## Mn₂Ta [P6₃/mmc]
PBE0 results
atomic volume: 16.0 Å³/atom
experimental value: volume = 13.26 Å³/atom (diffraction)

## O₂TeY₂ [I4/mmm]
r2SCAN meta-GGA results
crystal density: 5.84 g cm⁻³
energy above the lowest-energy combination of other phases: -108 meV per atom
E_coh: 6.49 eV atom⁻¹

## HgZn2Se3 [Cc], electrons
r²SCAN+SOC results
thermoelectric power (TEP) at 600 K with doping of 1e+18 per cubic centimetre: -275 μV/K
thermoelectric power (TEP) at 600 K with doping of 1e+19 per cubic centimetre: -114 μV/K

## orthorhombic S₂Si, Si 2p photoelectron line, reference: silicon, in space group 227
r2SCAN meta-GGA results
binding energy relative to the valence band maximum: 100.57 eV
core-level ΔEb: 1.78 eV
initial-state CLS: 0.78 eV
relaxation contribution to the binding energy shift: 0.99 eV

## Bi₂O₆Sr [P3̄1m], ε_biax = +4.5% in the (101̄0) plane
r2SCAN meta-GGA results
lowest optical phonon frequency at Γ (imaginary shown as negative): 77.26 cm-1

## CsF₉Pu₃ [Amm2]
r2SCAN meta-GGA results
energy above the ground-state hull: 118 meV per atom
E_coh: 5.18 eV atom⁻¹
crystal density: 5.95 g cm⁻³
spin-orbit-corrected formation energy per atom: -3.738 eV atom⁻¹

## Zn2SnSe4 [I-4], interstitial Sn
r²SCAN+rVV10 with HSE06 band edges results
remark: further charges may be stable
number of unpaired electrons (q = +4): 0.00
number of unpaired electrons (q = +3): 1
number of unpaired electrons (q = +2): 0.00
number of unpaired electrons (q = 0): 0.00

## In₂SeSn [I4̄2d]
r²SCAN+SOC results
remark: The undoped crystal's own electrons and holes change the coefficient by 10 μV/K or more up to 10¹⁹ per cm³ at 300 K, up to 10²⁰ at 600 K and up to 10²⁰ at 900 K, and the second set's often at heavier doping and lower temperature too. Those values, of which some even have their sign reversed, hang on the gap, and on giving electrons and holes the same relaxation time. r2SCAN can close a real gap
intrinsic carrier density at room temperature: 9.6e+17 cm⁻³
intrinsic carrier density at 600 K: 3.7e+18 cm⁻³
intrinsic carrier density at 900 K: 9.2e+18 cm⁻³

## Pb₄SSe₂Te [I4̄2m]
DFT (PBEsol) results
remark: without LO-TO splitting
highest-frequency Γ mode without LO–TO splitting: 168 cm-1

## CdTb₂Te₄ [Fd3̄m]
r2SCAN meta-GGA results
atomic volume: 35.8 Å³/atom

## Hf2ON2 [P1]
r²SCAN shifted to the HSE06 gap results
n(0): 2.48
ε_inf: 6.17
real refractive index (589 nm): 2.58
double refraction at long wavelengths: 0.029
Δn at 589 nm: 0.032
Abbe number: 20

## Ag3IrF6 [P21/c]
HSE06 hybrid DFT results
calculated Eg: 2.00 eV

## AgCu₃YZn₂ [Fmm2]
PET-OMat-S (machine-learned potential) results
atomic volume: 15.8 Å³/atom

## Ca3BiP [C2/c]
r²SCAN+rVV10 results
energy above the ground-state hull: 23 meV per atom
E_coh: 3.75 eV atom⁻¹
crystal density: 3.83 g cm⁻³
spin-orbit-corrected formation energy per atom: -1.187 eV atom⁻¹

## ScRuAs [P-62m]
r²SCAN+DMFT at 600 K with a fixed double counting results
minimum of the magnetic-ion character at the VBM and at the CBM (DMFT, 0 if gapless or if the gap is set by a wide band): 0.00 %

## CrI₆InRb₂ [I4/m]
r²SCAN+U+rVV10 results
DOS at the Fermi level (SOC included): 0.10 per eV per atom

## NbTa₄W [P4/mmm]
r2SCAN meta-GGA results
critical temperature for superconductivity with Coulomb parameter μ* = 0.10: 6.8 K
critical temperature for superconductivity with Coulomb parameter μ* = 0.16: 3.9 K

## Cd2ZnTe3 [Cc], Sm on Cd's site, site 4a at 0 0.08 0, in the growth that favours it most
r²SCAN+rVV10 with HSE06 band edges results
defect formation energy with EF halfway between the VBM and CBM: 1.30 eV

## O₄OsSr [Pbcm]
r2SCAN meta-GGA results
strontium 4d density of states at the Fermi energy per eV per strontium atom: 0.027
osmium 5d density of states at the Fermi energy per eV per osmium atom: 0.58
oxygen 2p density of states at the Fermi energy per eV per oxygen atom: 0.15

## KLi₂NaS₂ [P4mm]
DFT (PBEsol) results
remark: without LO-TO splitting
highest-frequency Γ mode without LO–TO splitting: 427 cm-1

## Cd₄Se₃Te [R3m]
r²SCAN+rVV10 shifted to the HSE06 gap results
calculated onset energy in excess of the band gap Eg: 0.19 eV
photon energy at which the direct absorption coefficient reaches 10 μm⁻¹: 2.95 eV
optical absorption coefficient for vertical transitions at a wavelength of 589 nm: 5.3 per μm
ideal solar cell efficiency for a 0.5 μm thick absorber with direct absorption only: 24.3 %

## TiPtZnAl [F-43m]
r2SCAN meta-GGA results
Bader volume averaged over Ti sites: 9.9 Å³
Bader volume averaged over Pt sites: 26.9 Å³
Bader volume averaged over Zn sites: 15.3 Å³
Bader volume averaged over Al sites: 7.5 Å³

## InLa₄Si [P2₁/m]
r2SCAN meta-GGA results
plasma frequency ωp: 1.78 eV
rms electron group velocity at EF: 2.36 ×10⁵ m/s
figure of merit ρ0λ: 39.7 ×10⁻¹⁶ Ω m²
ħω_p,min: 1.64 eV
highest plasma frequency ωp in any direction: 1.87 eV
ρλ along the most favorable axis: 35.2 ×10⁻¹⁶ Ω m²

## monolayer GeSe on a MoSi₂(110) electrode
r²SCAN+rVV10 results
ideal work of separation (unrelaxed): 1.402 J/m2
equilibrium interlayer distance deq: 2.688 Å
work function Φ of the contact: 4.135 eV
VL shift on addition of the two-dimensional layer: 0.060 eV

## MnO₆Sr₂Te [P2₁/c]
r²SCAN+U results
energy above the ground-state hull: 0.0 meV per atom
crystal density: 5.78 g cm⁻³
spin-orbit-corrected formation energy per atom: -2.412 eV atom⁻¹

## K2NiF4-type Ca2GeO4 [I4/mmm], interstitial Ca
r²SCAN with HSE06 band edges results
remark: further charges may be stable
(2+/0) CTL above the VBM: 4.95 eV

## ErFMoO₄ [P2₁/c], molybdenum-on-erbium antisite defect (Mo_Er), growth conditions most conducive to defect formation
r²SCAN with HSE06 band edges results
remark: further charges may be stable
ΔEf(q = -3) with the Fermi energy at the VBM: 17.57 eV

## GeS₆Sn₄ [Cc]
r²SCAN+rVV10 results
germanium electric field gradient (Vzz): -4.13 ×10²¹ V/m²
asymmetry parameter of the electric field gradient at Ge: 0.13
Ge quadrupolar coupling magnitude: 19.5 MHz
max. NQR freq. (Ge): 3.25 MHz

## Cs₂SbTl₃ [C2/c]
r2SCAN meta-GGA results
average Bader charge of Cs: 0.71 e
average Bader charge of Tl: -0.20 e
average Bader charge of Sb: -0.82 e

## GeP, two-dimensional (2D) nanosheet, parallel bilayer, P-on-Ge stacking
HSE06+D3 results
conduction band minimum below the vacuum level: 4.29 eV

## Ir₂Mg₂Sc [Cmmm]
r2SCAN meta-GGA results
calculated Eg: 0.00 eV

## AsF₄Tl [C2]
r²SCAN shifted to the HSE06 gap results
photon energy at which the direct absorption coefficient reaches 1 μm⁻¹: 5.80 eV
calculated onset energy in excess of the band gap Eg: 0.10 eV
photon energy at which the direct absorption coefficient reaches 10 μm⁻¹: 6.23 eV
optical absorption coefficient for vertical transitions at a wavelength of 589 nm: 0.00 per μm
ideal solar cell efficiency for a 0.5 μm thick absorber with direct absorption only: 0.0 %